DFT results

Calculations on YPO4 (P21/c) with r2SCAN meta-GGA yield a BTE-calculated LTC along the a axis at 300 K using r2SCAN of 3.92 W m-1 K-1, a b-axis lattice thermal conductivity at 300 K from the Boltzmann transport equation with r2SCAN of 3.84 W m-1 K-1, a lattice thermal conductivity along the c axis at 300 K (BTE, r2SCAN) of 3.69 W m-1 K-1, a phonon mean free path at 50% cumulative lattice thermal conductivity at 300 K (BTE, r2SCAN) of 15.5 nm, a mean κ_lat at 300 K with no phonon–isotope scattering (r2SCAN phonon BTE) of 3.73 W m-1 K-1 and a fractional four-phonon contribution to the inverse lifetime of heat-carrying phonons at 300 K from Boltzmann transport theory at the r2SCAN level of 9.3 %. As measured, YPO4 (I41/amd) has a thermal conductivity of 12.02 W/(m K) (polycrystal, 98% dense, 293 K, from thermal diffusivity and specific heat).
With r²SCAN+rVV10, we obtain for Zn₃CdTe₄ (P4̄3m) a BTE-calculated LTC along the a axis at 300 K using r2SCAN of 7.75 W m-1 K-1, a b-axis lattice thermal conductivity at 300 K from the Boltzmann transport equation with r2SCAN of 7.75 W m-1 K-1, a lattice thermal conductivity along the c axis at 300 K (BTE, r2SCAN) of 7.75 W m-1 K-1, a phonon mean free path at 50% cumulative lattice thermal conductivity at 300 K (BTE, r2SCAN) of 158.0 nm, a mean κ_lat at 300 K with no phonon–isotope scattering (r2SCAN phonon BTE) of 7.93 W m-1 K-1 and a fractional four-phonon contribution to the inverse lifetime of heat-carrying phonons at 300 K from Boltzmann transport theory at the r2SCAN level of 22.1 %.
Calculations on Cd2SnSiP4 (I-4) with r²SCAN+rVV10 yield a BTE-calculated LTC along the a axis at 300 K using r2SCAN of 12.53 W m-1 K-1, a b-axis lattice thermal conductivity at 300 K from the Boltzmann transport equation with r2SCAN of 12.53 W m-1 K-1, a lattice thermal conductivity along the c axis at 300 K (BTE, r2SCAN) of 10.66 W m-1 K-1, a phonon mean free path at 50% cumulative lattice thermal conductivity at 300 K (BTE, r2SCAN) of 417.7 nm, a mean κ_lat at 300 K with no phonon–isotope scattering (r2SCAN phonon BTE) of 12.27 W m-1 K-1 and a fractional four-phonon contribution to the inverse lifetime of heat-carrying phonons at 300 K from Boltzmann transport theory at the r2SCAN level of 12.7 %.
With r²SCAN+rVV10, we obtain for defect chalcopyrite Ga₂MnSe₄ (remark: without scattering by spins) a BTE-calculated LTC along the a axis at 300 K using r2SCAN of 5.35 W m-1 K-1, a b-axis lattice thermal conductivity at 300 K from the Boltzmann transport equation with r2SCAN of 5.35 W m-1 K-1, a lattice thermal conductivity along the c axis at 300 K (BTE, r2SCAN) of 7.59 W m-1 K-1, a mean κ_lat at 300 K with no phonon–isotope scattering (r2SCAN phonon BTE) of 6.21 W m-1 K-1 and a max. principal κ_L (300 K, BTE, r2SCAN) of 7.59 W m-1 K-1.
With r²SCAN+rVV10, we obtain for spinel In₅AgS₈ a BTE-calculated LTC along the a axis at 300 K using r2SCAN of 2.45 W m-1 K-1, a b-axis lattice thermal conductivity at 300 K from the Boltzmann transport equation with r2SCAN of 2.45 W m-1 K-1, a lattice thermal conductivity along the c axis at 300 K (BTE, r2SCAN) of 2.45 W m-1 K-1, a phonon mean free path at 50% cumulative lattice thermal conductivity at 300 K (BTE, r2SCAN) of 61.7 nm, a mean κ_lat at 300 K with no phonon–isotope scattering (r2SCAN phonon BTE) of 2.46 W m-1 K-1 and a fractional four-phonon contribution to the inverse lifetime of heat-carrying phonons at 300 K from Boltzmann transport theory at the r2SCAN level of 10.7 %. In experiments on In5AgS8 (alloy, Fd-3m), the thermal conductivity is 2.6 W/(m K) (300 K, absolute steady-state method).
With r2SCAN meta-GGA, we obtain for BaSiO3 (P-1) a BTE-calculated LTC along the a axis at 300 K using r2SCAN of 1.11 W m-1 K-1, a b-axis lattice thermal conductivity at 300 K from the Boltzmann transport equation with r2SCAN of 1.15 W m-1 K-1, a lattice thermal conductivity along the c axis at 300 K (BTE, r2SCAN) of 1.05 W m-1 K-1, a phonon mean free path at 50% cumulative lattice thermal conductivity at 300 K (BTE, r2SCAN) of 11.2 nm, a mean κ_lat at 300 K with no phonon–isotope scattering (r2SCAN phonon BTE) of 1.16 W m-1 K-1 and a fractional four-phonon contribution to the inverse lifetime of heat-carrying phonons at 300 K from Boltzmann transport theory at the r2SCAN level of 9.9 %.
With r2SCAN meta-GGA, we obtain for ZrZn₂O₄ (C2/m) a BTE-calculated LTC along the a axis at 300 K using r2SCAN of 8.30 W m-1 K-1, a b-axis lattice thermal conductivity at 300 K from the Boltzmann transport equation with r2SCAN of 13.58 W m-1 K-1, a lattice thermal conductivity along the c axis at 300 K (BTE, r2SCAN) of 11.91 W m-1 K-1, a phonon mean free path at 50% cumulative lattice thermal conductivity at 300 K (BTE, r2SCAN) of 55.1 nm, a mean κ_lat at 300 K with no phonon–isotope scattering (r2SCAN phonon BTE) of 11.27 W m-1 K-1 and a fractional four-phonon contribution to the inverse lifetime of heat-carrying phonons at 300 K from Boltzmann transport theory at the r2SCAN level of 8.2 %.
With r²SCAN+rVV10, we obtain for CdAg₂SiTe₄ (I4̄) a BTE-calculated LTC along the a axis at 300 K using r2SCAN of 0.77 W m-1 K-1, a b-axis lattice thermal conductivity at 300 K from the Boltzmann transport equation with r2SCAN of 0.77 W m-1 K-1, a lattice thermal conductivity along the c axis at 300 K (BTE, r2SCAN) of 0.70 W m-1 K-1, a phonon mean free path at 50% cumulative lattice thermal conductivity at 300 K (BTE, r2SCAN) of 30.8 nm, a mean κ_lat at 300 K with no phonon–isotope scattering (r2SCAN phonon BTE) of 0.75 W m-1 K-1 and a fractional four-phonon contribution to the inverse lifetime of heat-carrying phonons at 300 K from Boltzmann transport theory at the r2SCAN level of 30.3 %.
With r2SCAN meta-GGA, we obtain for Mg₂GeO₄ (Fd3̄m) a BTE-calculated LTC along the a axis at 300 K using r2SCAN of 34.29 W m-1 K-1, a b-axis lattice thermal conductivity at 300 K from the Boltzmann transport equation with r2SCAN of 34.29 W m-1 K-1, a lattice thermal conductivity along the c axis at 300 K (BTE, r2SCAN) of 34.29 W m-1 K-1, a phonon mean free path at 50% cumulative lattice thermal conductivity at 300 K (BTE, r2SCAN) of 116.6 nm, a mean κ_lat at 300 K with no phonon–isotope scattering (r2SCAN phonon BTE) of 35.81 W m-1 K-1 and a fractional four-phonon contribution to the inverse lifetime of heat-carrying phonons at 300 K from Boltzmann transport theory at the r2SCAN level of 2.5 %.
Calculations on half-Heusler GaLiSi with r2SCAN meta-GGA yield a BTE-calculated LTC along the a axis at 300 K using r2SCAN of 12.06 W m-1 K-1, a b-axis lattice thermal conductivity at 300 K from the Boltzmann transport equation with r2SCAN of 12.06 W m-1 K-1, a lattice thermal conductivity along the c axis at 300 K (BTE, r2SCAN) of 12.06 W m-1 K-1, a phonon mean free path at 50% cumulative lattice thermal conductivity at 300 K (BTE, r2SCAN) of 102.5 nm, a mean κ_lat at 300 K with no phonon–isotope scattering (r2SCAN phonon BTE) of 12.21 W m-1 K-1 and a fractional four-phonon contribution to the inverse lifetime of heat-carrying phonons at 300 K from Boltzmann transport theory at the r2SCAN level of 5.6 %.
Calculations on V₂Ca₂O₇ (P1̄) with r2SCAN meta-GGA yield a BTE-calculated LTC along the a axis at 300 K using r2SCAN of 2.76 W m-1 K-1, a b-axis lattice thermal conductivity at 300 K from the Boltzmann transport equation with r2SCAN of 2.28 W m-1 K-1, a lattice thermal conductivity along the c axis at 300 K (BTE, r2SCAN) of 2.14 W m-1 K-1, a phonon mean free path at 50% cumulative lattice thermal conductivity at 300 K (BTE, r2SCAN) of 9.1 nm, a mean κ_lat at 300 K with no phonon–isotope scattering (r2SCAN phonon BTE) of 2.46 W m-1 K-1 and a fractional four-phonon contribution to the inverse lifetime of heat-carrying phonons at 300 K from Boltzmann transport theory at the r2SCAN level of 12.4 %.
With r2SCAN meta-GGA, we obtain for Sn₅AuAg₂P₆ (Cm) a BTE-calculated LTC along the a axis at 300 K using r2SCAN of 0.59 W m-1 K-1, a b-axis lattice thermal conductivity at 300 K from the Boltzmann transport equation with r2SCAN of 0.49 W m-1 K-1, a lattice thermal conductivity along the c axis at 300 K (BTE, r2SCAN) of 0.56 W m-1 K-1, a phonon mean free path at 50% cumulative lattice thermal conductivity at 300 K (BTE, r2SCAN) of 16.5 nm, a mean κ_lat at 300 K with no phonon–isotope scattering (r2SCAN phonon BTE) of 0.54 W m-1 K-1 and a fractional four-phonon contribution to the inverse lifetime of heat-carrying phonons at 300 K from Boltzmann transport theory at the r2SCAN level of 24.0 %.